When La2MnZrS6 (No. 14) is calculated with DFT (r2SCAN), the phonon cutoff frequency is 356 cm-1, the centroid of the phonon DOS is 182 cm-1, the Debye characteristic temperature from the first moment of the phonon spectrum is 349 K, the largest phonon band gap is 15 cm-1, the energy of zero-point lattice vibrations is 33.9 meV/atom and the mass-specific isochoric heat capacity at 298 K is 0.375 J g⁻¹ K⁻¹.

We ran DFT (r2SCAN) on La2TeO6 (No. 19) and found that its phonon cutoff frequency is 726 cm-1, its highest LO phonon frequency at Γ is 726 cm-1, its centroid of the phonon DOS is 335 cm-1, its Debye characteristic temperature from the first moment of the phonon spectrum is 643 K, its largest phonon band gap is 22 cm-1 and its energy of zero-point lattice vibrations is 62.4 meV/atom.

When Rb (No. 229) is calculated with DFT (r2SCAN) (remark: At 298 K the displacement of Rb is too large for harmonic theory to hold), the phonon cutoff frequency is 48 cm-1, the centroid of the phonon DOS is 31 cm-1, the Debye characteristic temperature from the first moment of the phonon spectrum is 59 K, the largest phonon band gap is 0 cm-1, the energy of zero-point lattice vibrations is 5.8 meV/atom and the mass-specific isochoric heat capacity at 298 K is 0.291 J g⁻¹ K⁻¹. Experiment gives it a Debye temperature of 56 K (low temperature).

When Mg3Ti2Al18 (No. 227) is calculated with DFT (r2SCAN), the phonon cutoff frequency is 448 cm-1, the centroid of the phonon DOS is 233 cm-1, the Debye characteristic temperature from the first moment of the phonon spectrum is 447 K, the largest phonon band gap is 0 cm-1, the energy of zero-point lattice vibrations is 43.4 meV/atom and the mass-specific isochoric heat capacity at 298 K is 0.782 J g⁻¹ K⁻¹.

When V5Si3 (No. 140) is calculated with DFT (r2SCAN), the phonon cutoff frequency is 558 cm-1, the centroid of the phonon DOS is 286 cm-1, the Debye characteristic temperature from the first moment of the phonon spectrum is 548 K, the largest phonon band gap is 0 cm-1, the energy of zero-point lattice vibrations is 53.1 meV/atom and the mass-specific isochoric heat capacity at 298 K is 0.498 J g⁻¹ K⁻¹. In experiments on V5Si3 (I4/mcm), the Debye temperature is 345 K (film, Bloch-Grüneisen fit with parallel resistor, resistivity fit).

We ran DFT (r2SCAN) on Ti4P3 (No. 220) and found that its phonon cutoff frequency is 403 cm-1, its centroid of the phonon DOS is 256 cm-1, its Debye characteristic temperature from the first moment of the phonon spectrum is 491 K, its largest phonon band gap is 56 cm-1, its energy of zero-point lattice vibrations is 47.6 meV/atom and its mass-specific isochoric heat capacity at 298 K is 0.536 J g⁻¹ K⁻¹.

We ran DFT (r2SCAN) on Gd2ZrO5 (No. 63) and found that its phonon cutoff frequency is 741 cm-1, its highest LO phonon frequency at Γ is 741 cm-1, its centroid of the phonon DOS is 314 cm-1, its Debye characteristic temperature from the first moment of the phonon spectrum is 603 K, its largest phonon band gap is 0 cm-1 and its energy of zero-point lattice vibrations is 58.5 meV/atom.

We ran r2SCAN+rVV10 on Ba5CrN5 (No. 12) (remark: may be too low, without LO-TO splitting) and found that its phonon cutoff frequency is 847 cm-1.

We ran r2SCAN+U on LiMnVO4 (Cmcm) and found that its phonon cutoff frequency is 925 cm-1, its highest LO phonon frequency at Γ is 925 cm-1, its centroid of the phonon DOS is 381 cm-1, its Debye characteristic temperature from the first moment of the phonon spectrum is 731 K, its largest phonon band gap is 188 cm-1 and its energy of zero-point lattice vibrations is 70.9 meV/atom.

When LaIn3S6 (No. 11) is calculated with DFT (r2SCAN), the phonon cutoff frequency is 335 cm-1, the centroid of the phonon DOS is 181 cm-1, the Debye characteristic temperature from the first moment of the phonon spectrum is 346 K, the largest phonon band gap is 0 cm-1, the energy of zero-point lattice vibrations is 33.6 meV/atom and the mass-specific isochoric heat capacity at 298 K is 0.343 J g⁻¹ K⁻¹.

When K6CoS4 (No. 186) is calculated with r2SCAN+rVV10, the phonon cutoff frequency is 288 cm-1, the highest LO phonon frequency at Γ is 288 cm-1, the centroid of the phonon DOS is 148 cm-1, the Debye characteristic temperature from the first moment of the phonon spectrum is 284 K, the largest phonon band gap is 23 cm-1 and the energy of zero-point lattice vibrations is 27.6 meV/atom.

When Heusler Pd2ZrIn is calculated with DFT (r2SCAN), the phonon cutoff frequency is 187 cm-1, the centroid of the phonon DOS is 113 cm-1, the Debye characteristic temperature from the first moment of the phonon spectrum is 217 K, the largest phonon band gap is 0 cm-1, the energy of zero-point lattice vibrations is 21.0 meV/atom and the mass-specific isochoric heat capacity at 298 K is 0.231 J g⁻¹ K⁻¹. When Pd2ZrIn (Fm-3m) is measured, the Debye temperature is 236 K (Heusler, ceramic, calorimetric, specific heat).

When Ac2BiIrO8 (No. 2) is calculated with DFT (r2SCAN), the phonon cutoff frequency is 683 cm-1, the centroid of the phonon DOS is 314 cm-1, the Debye characteristic temperature from the first moment of the phonon spectrum is 602 K, the largest phonon band gap is 27 cm-1, the energy of zero-point lattice vibrations is 58.4 meV/atom and the mass-specific isochoric heat capacity at 298 K is 0.244 J g⁻¹ K⁻¹.

When Ba2Ni3O8 (No. 12) is calculated with r2SCAN+U, the phonon cutoff frequency is 690 cm-1, the highest LO phonon frequency at Γ is 689 cm-1, the centroid of the phonon DOS is 372 cm-1, the Debye characteristic temperature from the first moment of the phonon spectrum is 714 K, the largest phonon band gap is 11 cm-1 and the energy of zero-point lattice vibrations is 69.2 meV/atom.

When K5ThF9 (No. 36) is calculated with DFT (r2SCAN), the phonon cutoff frequency is 467 cm-1, the highest LO phonon frequency at Γ is 465 cm-1, the centroid of the phonon DOS is 189 cm-1, the Debye characteristic temperature from the first moment of the phonon spectrum is 363 K, the largest phonon band gap is 39 cm-1 and the energy of zero-point lattice vibrations is 35.2 meV/atom.

We ran r2SCAN+U on GaCrTeO6 (No. 102) and found that its phonon cutoff frequency is 795 cm-1, its centroid of the phonon DOS is 423 cm-1, its Debye characteristic temperature from the first moment of the phonon spectrum is 811 K, its largest phonon band gap is 52 cm-1, its energy of zero-point lattice vibrations is 78.6 meV/atom and its mass-specific isochoric heat capacity at 298 K is 0.458 J g⁻¹ K⁻¹.

We ran DFT (r2SCAN) on hexagonal Pr(OH)3 and found that its phonon cutoff frequency is 3805 cm-1, its highest LO phonon frequency at Γ is 3805 cm-1, its centroid of the phonon DOS is 854 cm-1, its Debye characteristic temperature from the first moment of the phonon spectrum is 1639 K, its largest phonon band gap is 3030 cm-1 and its energy of zero-point lattice vibrations is 158.9 meV/atom.

We ran r2SCAN+rVV10 on Hg3Se2S (Cc) (remark: may be too low, without LO-TO splitting) and found that its phonon cutoff frequency is 267 cm-1.

When Zr(NH3)F4 (No. 2) is calculated with r2SCAN+rVV10, the phonon cutoff frequency is 3577 cm-1, the highest LO phonon frequency at Γ is 3577 cm-1, the centroid of the phonon DOS is 812 cm-1, the Debye characteristic temperature from the first moment of the phonon spectrum is 1557 K, the largest phonon band gap is 1708 cm-1 and the energy of zero-point lattice vibrations is 151.0 meV/atom.

When ordered CuGa0.5Al0.5SeS (No. 5) is calculated with DFT (r2SCAN), the phonon cutoff frequency is 441 cm-1, the highest LO phonon frequency at Γ is 440 cm-1, the centroid of the phonon DOS is 201 cm-1, the Debye characteristic temperature from the first moment of the phonon spectrum is 386 K, the largest phonon band gap is 22 cm-1 and the energy of zero-point lattice vibrations is 37.5 meV/atom.

We ran r2SCAN+rVV10 on CrPSe4 (No. 12) and found that its phonon cutoff frequency is 467 cm-1, its highest LO phonon frequency at Γ is 467 cm-1, its centroid of the phonon DOS is 195 cm-1, its Debye characteristic temperature from the first moment of the phonon spectrum is 375 K, its largest phonon band gap is 103 cm-1 and its energy of zero-point lattice vibrations is 36.4 meV/atom.

We ran r2SCAN+rVV10 on InBi (No. 129) and found that its phonon cutoff frequency is 135 cm-1, its centroid of the phonon DOS is 74 cm-1, its Debye characteristic temperature from the first moment of the phonon spectrum is 142 K, its largest phonon band gap is 0 cm-1, its energy of zero-point lattice vibrations is 13.8 meV/atom and its mass-specific isochoric heat capacity at 298 K is 0.152 J g⁻¹ K⁻¹. When it is measured, the Debye temperature is 140 K (B10 tetragonal, calorimetric, low-temperature limit).

We ran DFT (r2SCAN) on EuOs2P2 (No. 139) and found that its phonon cutoff frequency is 417 cm-1, its centroid of the phonon DOS is 208 cm-1, its Debye characteristic temperature from the first moment of the phonon spectrum is 399 K, its largest phonon band gap is 133 cm-1, its energy of zero-point lattice vibrations is 38.7 meV/atom and its mass-specific isochoric heat capacity at 298 K is 0.188 J g⁻¹ K⁻¹.

We ran DFT (r2SCAN) on BiSiF7 (No. 4) and found that its phonon cutoff frequency is 835 cm-1, its highest LO phonon frequency at Γ is 834 cm-1, its centroid of the phonon DOS is 330 cm-1, its Debye characteristic temperature from the first moment of the phonon spectrum is 634 K, its largest phonon band gap is 84 cm-1 and its energy of zero-point lattice vibrations is 61.4 meV/atom.